Crystal & Symmetry & experiment & Functional & Remark & Net moment [μB per atom] \\
\hline
petzite AuAg$_3$Te$_2$ & - & - & r2SCAN+rVV10 & - & 0.00 \\
Mn$_3$PtZn & P2$_1$2$_1$2$_1$, #19 & - & DFT (r2SCAN) & - & 0.00 \\
RuGe2 & I4/mmm & - & DFT-PBEsol & - & 0.08 \\
PrLuO$_3$ & Pnma, #62 & - & DFT (r2SCAN) & 4f moments left out & 0.00 \\
Cd$_3$MnSe$_4$ & P-43m, #215 & - & r2SCAN+rVV10 & - & 0.00 \\
UIrGe & Pnma & - & DFT (r2SCAN) & - & 0.00 \\
SrBaRhO$_4$ & I4mm, #107 & - & DFT-PBE & doubtful & 0.00 \\
Ru$_2$ZrIn & Fm-3m, #225 & - & DFT-PBE & - & 0.00 \\
(HClO)(Cl$_2$) & P2$_1$, #4 & - & r2SCAN+D4 & - & 0.00 \\
KAlSiTe$_4$ & I222, #23 & - & r2SCAN+rVV10 & - & 0.00 \\
RbVBr$_3$ & P6$_3$/mmc, #194 & - & r2SCAN+rVV10 & - & 0.00 \\
NaBaN & P4/mmm, #123 & - & DFT (r2SCAN) & the magnetic order is undecided & 0.00 \\
Ag$_3$PS$_3$ & R3, #146 & - & r2SCANh & - & 0.00 \\
MnAs & P6$_3$/mmc, #194 & MnAs (hexagonal NiAs-type, P63/mmc): saturation moment per atom = 1.7 μB (single crystal, 0 K, magnetization) & DFT (r2SCAN) & - & 1.98 \\
KMgRhF$_6$ & P312, #149 & - & rev-vdW-DF2 & - & 0.00 \\
SrCdAsH & P3m1, #156 & - & DFT (r2SCAN) & - & 0.00 \\
RbUF4 & P21/m & - & DFT (r2SCAN) & - & 0.00 \\
NaLiSiO$_3$ & Cc, #9 & - & hybrid DFT (HSE06) & - & 0.00 \\
NiBeB & Pnma, #62 & - & DFT (r2SCAN) & - & 0.00 \\
Nb(BF$_4$)F$_4$ & P-42$_1$m, #113 & - & DFT (r2SCAN) & - & 0.00 \\
Zn$_2$NCl & Pna2$_1$, #33 & - & DFT (r2SCAN) & - & 0.00 \\
Hf$_6$OsSb$_2$ & P-62m, #189 & - & DFT (r2SCAN) & - & 0.00 \\
rock-salt PbPo & - & - & r2SCAN+rVV10 & - & 0.00 \\
BeThF$_6$ & Fm-3m, #225 & - & r2SCAN0 & - & 0.00 \\